Compound	Space group	System	Method	Remark	V/N [A^3/atom]	experiment
Nb4Ta3TiSi4	C2/m	-	PBEsol	-	16.1	-
YLuNi2Sb2	P-4m2	-	PET-OMat-S (machine-learned potential)	-	20.9	-
Mg3Sn2Se5	R-3m	-	r2SCANh	-	23.3	-
ZnSnN2	R3m	-	PBEsol	-	13.5	-
CrPd5	P-62m	-	r²SCAN	-	14.9	-
CuSH	P21	-	r2SCAN+rVV10	-	14.1	-
Rh0.5V0.5O2	Pmma	substitutionally disordered alloy	r2SCAN+U	-	10.1	-
BaMoF5	C2/c	-	r2SCAN+U	-	19.6	-
ScAlRh2	Fm-3m	-	r²SCAN	-	14.8	-
Sr2NiPoO6	C2/m	-	r2SCAN+U	-	13.2	-
NbCu2	Fd-3m	-	LDA	doubtful	13.1	-
Mg16Al12P	R3m	-	r²SCAN	-	19.5	-
SrV2PdSe8	P-3	-	LDA+U	-	22.9	-
Pt0.381Sn0.619Se2	P-3m1	substitutionally disordered alloy	r2SCAN+rVV10	-	24.8	-
L12 FePt3	Pm-3m	-	HSEsol	-	14.4	volume 14.42 Å³/atom (diffraction)
Cu2US4	Imma	-	r²SCAN	-	19.7	-
LiNi4Zn8	I4/mmm	-	r²SCAN	-	13.4	-
Zr3Fe4Si4	Immm	-	r²SCAN	-	14.7	-
TaSe2	R-3m	-	r2SCAN+rVV10	-	22.3	TaSe2 (P63/mmc): volume 21.58 Å³/atom (diffraction)
BiF3	Cmcm	-	r²SCAN	-	13.6	BiF3 (Fm-3m): volume 12.09 Å³/atom (295 K, diffraction)
VHf3S4Te4	P3m1	-	r2SCAN+rVV10	-	25.7	-
ZrSn2Se6	R-3	-	HSE06+D3(BJ)	-	24.7	-
Hf2ZrSn2Se10	P-3m1	+2% biaxial strain in the (0001) plane	PET-MAD-S 1.6+D3(BJ) (machine-learned potential)	-	26.4	-
BaSrNi2Si2	Imma	-	MACE-MPA-0 (machine-learned potential)	doubtful: it relaxed to a cell whose proportions differ from the given one's by over 8%	25.5	-